DFT results

compound & symmetry & system & functional & remark & result & experiment \\
\hline
tetragonal CaWO$_4$(001) with a rhombohedral CaCO$_3$(10$\bar{1}$4) overlayer & - & - & r²SCAN+rVV10 & - & work of separation 0.77 J/m^2; closest atomic contact across the interface 2.29 Å; dipole-induced potential shift at the interface -0.36 eV & - \\
PtAg2Zn6 & C2/c & - & r2SCAN meta-GGA & - & heat of formation -0.16 eV atom⁻¹ & - \\
Ba-Ag-Al-Sn compound Ba$_2$Ag$_3$AlSn$_4$ & P$\bar{4}$m2, No. 115 & - & r2SCAN meta-GGA & - & Ba 5p orbital occupancy per atom 6.0; band center ε_5p − E$_F$ of occupied Ba states -13.76 eV; Ag 4d orbital occupancy per atom 9.8; band center ε_4d − E$_F$ of occupied Ag states -5.05 eV; Al 3p orbital occupancy per atom 2.2; band center ε_3p − E$_F$ of occupied Al states -3.58 eV & - \\
Fe2Pd6Au & C2/m & - & r²SCAN with spin–orbit coupling & - & orbital moment μ$_L$ of Au for b-axis magnetisation 0.025 μB & - \\
copper zinc indium sulfide (Cu$_2$ZnIn$_2$S$_5$) & Cm, No. 8 & - & r²SCAN with spin–orbit coupling & The undoped crystal's own electrons and holes change the coefficient by 10 μV/K or more up to 10¹⁹ per cm³ at 600 K and up to 10²⁰ at 900 K, and the second set's often at heavier doping and lower temperature too. Those values, of which some even have their sign reversed, hang on the gap, and on giving electrons and holes the same relaxation time. r2SCAN usually makes a gap too narrow. HSE06 gives these bands a gap of 1.17 eV & electrical conductivity per relaxation time σ/τ of the undoped material in its most conductive direction at 300 K 0.0060 ×10¹⁸ per Ω m s; electrical conductivity per relaxation time σ/τ of the undoped material in its most conductive direction at 600 K 0.27 ×10¹⁸ per Ω m s; electrical conductivity per relaxation time σ/τ of the undoped material in its most conductive direction at 900 K 1.1 ×10¹⁸ per Ω m s; undoped σ/τ along the second-best conducting axis at 300 K 0.0046 ×10¹⁸ per Ω m s; undoped σ/τ along the second-best conducting axis at 600 K 0.21 ×10¹⁸ per Ω m s; undoped σ/τ along the second-best conducting axis at 900 K 0.89 ×10¹⁸ per Ω m s & - \\
strontium gold silicide (SrAu$_6$Si) & R$\bar{3}$m, No. 166 & - & r2SCAN meta-GGA & - & absorptive part ε$_2$ of the interband dielectric function averaged from 800 to 2500 nm 28 & - \\
CO$_2$ & Pnma, No. 62 & optimized starting from the Pna2_1 phase & HSE06+D3 & doubtful: two programs disagree under rVV10 & mean atomic volume 15.3 Å³/atom & CO2 (Pa-3): volume = 14.82 Å³/atom (150 K, diffraction) \\
Mg$_2$OSe & Pmmn, No. 59 & point defect $\mathrm{Al_{Mg}}$, Wyckoff position 2b at (0.25, 0.75, 0.45) & HSE06 hybrid DFT & further charges may be stable & donor level (0/+) above E$_v$ 3.55 eV; donor level (0/+) below E$_c$ 0.02 eV & - \\
Cd$_4$Te$_3$Se & Pmm2, No. 25 & - & r²SCAN+rVV10 & - & shear modulus 13.8 GPa; Young modulus 37.5 GPa; Poisson ratio 0.36; density 5.74 g/cm³; inverse volume compressibility 44.9 GPa; universal anisotropy index A^U 1.1 & - \\
GaPSe$_2$S$_2$ & P1, No. 1 & T/K = 300 & r²SCAN+rVV10 & - & lattice contribution to the thermal conductivity 5.5 W/(m K); κ$_L$ (isotopically pure) 5.6 W/(m K); lattice thermal conductivity κ$_L$ for 100 nm grains 3.3 W/(m K); lattice thermal diffusivity α$_L$ 3.6 mm²/s; constant-volume volumetric heat capacity ρc_v 1.53 MJ/(m³ K); heat-capacity-weighted anharmonic linewidth-to-frequency ratio in percent 0.98 & - \\
Sc$_2$CSb & R$\bar{3}$m, No. 166 & - & r2SCAN meta-GGA & - & hyperbolic bandwidth 0.00 eV; absorptive part ε$_2$ of the interband dielectric function averaged from 800 to 2500 nm 26 & - \\
BiAu$_2$SbTe$_2$ & Cc, No. 9 & - & r²SCAN+rVV10 & - & heat of formation -0.12 eV atom⁻¹ & - \\
spinel CdCr$_2$O$_4$ & - & - & r²SCAN+U & - & bulk modulus K 186 GPa & - \\
calcium gallium oxide (Ca$_2$Ga$_2$O$_5$) & Ima2, No. 46 & - & r2SCAN meta-GGA & - & net spin moment 0.00 μB per atom & - \\
sodium calcium oxide (Na$_2$CaO$_2$) & P$\bar{3}$m1, No. 164 & - & r2SCAN meta-GGA & - & heat of formation -2.08 eV atom⁻¹ & - \\
PtSeS/MoTeS bilayer & - & - & r²SCAN+rVV10 with HSE06 band edges & this method failed a lab check: barrier for holes & VBM of MoTeS relative to PtSeS 0.506 eV & - \\
copper chromium oxide (Cu$_5$Cr$_2$O$_{10}$) & P$\bar{1}$, No. 2 & - & r²SCAN+U & - & MFP above which phonons contribute half of κ$_L$ at 300 K from the Boltzmann transport equation with r²SCAN+U 29.5 nm; Γ$_{4ph}$/Γ$_{total}$ of heat-carrying phonons at 300 K (r2SCAN+U, BTE) 18.0 %; fraction of bulk lattice thermal conductivity retained at a grain size of 50 nm (300 K, r2SCAN+U) 65.5 % & - \\
lithium manganese oxide (Li$_{25}$MnO$_{13}$) & C2/m, No. 12 & - & HSE06 hybrid DFT & - & mean atomic volume 8.4 Å³/atom & - \\
Mg-Ga-Bi compound Mg$_6$GaBi & Amm2, No. 38 & - & r2SCAN meta-GGA & - & mean Bader charge on magnesium atoms 1.13 e; mean Bader charge on gallium atoms -2.32 e; mean Bader charge on bismuth atoms -2.34 e & - \\
orthorhombic Cu$_2$SnTe$_3$(010) with a cubic LaNi$_2$(110) overlayer & - & - & r²SCAN+rVV10 & - & work of separation 2.37 J/m^2; closest atomic contact across the interface 2.45 Å; contact potential difference Φ(LaNi$_2$) − Φ(Cu$_2$SnTe$_3$) -1.99 eV & - \\
cubic Cu$_3$VSe$_4$(100) with a cubic TmTl(100) overlayer & - & - & r²SCAN+rVV10 & - & closest atomic contact across the interface 2.68 Å; dipole-induced potential shift at the interface -1.14 eV & - \\
tetragonal AgGaS$_2$(101) with a hexagonal InGaO$_3$(11$\bar{2}$0) overlayer & - & - & r²SCAN+rVV10 & - & work of separation 1.06 J/m^2; closest atomic contact across the interface 1.79 Å; dipole-induced potential shift at the interface -1.36 eV & - \\
RaSrBr4 & R-3m & +1% biaxial strain in the (0001) plane & PET-MAD-S 1.6+D3(BJ) (machine-learned potential) & - & elastic strain energy 0.548 meV atom⁻¹; mean biaxial stress (tension positive) 0.259 GPa & - \\
VCuAu2 & I-4m2 & - & HSE06 hybrid DFT & not the ground state; doubtful: the cell isn't fully relaxed; without LO-TO splitting & highest phonon wavenumber at q = 0 (without LO–TO splitting) 205 cm^-1 & - \\